Calculated properties

According to GGA-PBE, CuHgSeBr (space group Pmma) has a formation energy of -0.29 eV/atom.
According to r²SCAN+U, FeMn2O6 (space group No. 1) has a formation energy of -1.60 eV/atom.
At the r²SCAN+rVV10 level, schafarzikite-type zinc antimonite shows a formation energy of -1.52 eV/atom.
At the r²SCAN level, ordered Hf0.5Zr0.5NbN2 (space group No. 65) shows a formation energy of -1.51 eV/atom.
According to r²SCAN, Mn3N4Y2 (space group No. 2) has a formation energy of -1.12 eV/atom.
According to r²SCAN, NaTmHg2Tl4 (space group P4/mmm) has a formation energy of -0.16 eV/atom.
According to r²SCAN+rVV10, Al2B2CaO7 (space group No. 155) has a formation energy of -3.08 eV/atom.
At the r²SCAN level, AsFe2Mn (space group No. 123) shows a formation energy of -0.07 eV/atom.
At the r²SCAN level, INd2O2 (space group No. 139) shows a formation energy of -2.95 eV/atom.
According to GGA-PBEsol, YCu (space group Pm-3m) has a formation energy of -0.22 eV/atom. When it is measured, the formation enthalpy is -39 kJ/mol, or -0.2 eV/atom.
At the r²SCAN+rVV10 level, CuRb2S4V (space group No. 70) shows a formation energy of -1.21 eV/atom.
At the r²SCAN+rVV10 level, AuRbSe (space group No. 63) shows a formation energy of -0.82 eV/atom.
At the r²SCAN level, Cu2MnP2 (space group No. 164) shows a formation energy of -0.23 eV/atom.
At the r²SCANh level, nordenskiöldine (B2CaO6Sn) shows a formation energy of -2.65 eV/atom.
According to r²SCAN, AsGa3Te2 (space group No. 193) has a formation energy of -0.28 eV/atom.
According to r²SCAN+rVV10, As2Mg4Se (space group No. 166) has a formation energy of -0.93 eV/atom.
According to r²SCAN, lithium azide (LiN3) has a formation energy of -0.17 eV/atom. Experimentally, it has a formation enthalpy of 10.8 kJ/mol (298 K).
According to DFT-LDA, AsH6Li (space group No. 148) has a formation energy of 0.13 eV/atom.
According to r²SCAN, boron oxide (B2O3) (space group No. 145) has a formation energy of -2.49 eV/atom. Experiment gives B2O3 (hexagonal, P3121) a formation enthalpy of -1273.5 kJ/mol (298 K).
According to r²SCAN, LaAl (space group Cmcm) (no spin) has a formation energy of -0.41 eV/atom.
At the PET-OMAD-S (machine-learned potential) level, AgAuCuSn (space group No. 156) shows a formation energy of 0.06 eV/atom.
At the GGA-PBE level, Au4Hg2Na (space group No. 166) shows a formation energy of -0.13 eV/atom.
At the r²SCAN level, CrVO4-type aluminum phosphate shows a formation energy of -2.81 eV/atom. Experiment gives AlPO4 (phase not stated) a formation enthalpy of -1733.8 kJ/mol, or -2.9949 eV/atom (single crystal, 298 K).
According to r²SCAN, B4Ce2Ru5 (space group No. 69) (without spin polarization) has a formation energy of -0.54 eV/atom.
According to r²SCAN, ZrRu2Si2 (space group I4/mmm) has a formation energy of -0.84 eV/atom.
At the r²SCAN level, Al8Fe4U (space group No. 139) shows a formation energy of -0.31 eV/atom.
At the r²SCAN+U level, hexagonal FeInO3 (space group P63/mmc) shows a formation energy of -1.81 eV/atom.
According to r²SCAN+rVV10, Cs2Cu3SnF12 (space group R-3m) has a formation energy of -2.46 eV/atom.
According to r²SCAN, cubic rubidium borohydride (space group No. 216) has a formation energy of -0.45 eV/atom. When RbBH4 (Fm-3m) is measured, the formation enthalpy is -56.6 kcal/mol (298 K).
According to GGA-PBE, Pt5P2 (space group C2/c) (no spin) has a formation energy of -0.27 eV/atom.
At the r²SCAN+rVV10 level, KVO2F2 (space group P21/m) shows a formation energy of -2.87 eV/atom.
At the r²SCAN+D4 level, tungsten thiotetrachloride (WSCl4) (space group No. 79) shows a formation energy of -1.00 eV/atom.